Simulation summary

* trigonal Ba1 O6 Ru1 Te1 (P312, #149): DFT-r2SCAN mean Bader atomic volume of barium 26.0 Å³, mean Bader atomic volume of ruthenium 11.1 Å³, mean Bader atomic volume of tellurium 9.0 Å³, mean Bader atomic volume of oxygen 15.3 Å³
* orthorhombic Al2 Sb6 Sr5 (Pnma, #62), substitutional Ge on the Sb site (Ge_Sb), site 8d at 0.17 0.56 0.17, in the growth that favours it most: r2SCAN+rVV10 with HSE06 band edges (remark: further charges may be stable) E_form at the VBM (q = +1) 1.25 eV, E_form at the VBM (q = 0) 0.99 eV, E_form at the VBM (q = -1) 1.22 eV
* polar orthorhombic hafnium(IV) oxide (Pca21, #29), Mg-H pair (Mg_Hf–H_i): PBE0 E(−/3−) - E_VBM 4.91 eV
* orthorhombic Bi2 Mo1 O6 (Cmce, #64): DFT-r2SCAN cell volume per atom 13.4 Å3/atom [experimental value: Bi2 Mo1 O6 (Pca21): volume = 13.62 Å³/atom (diffraction)]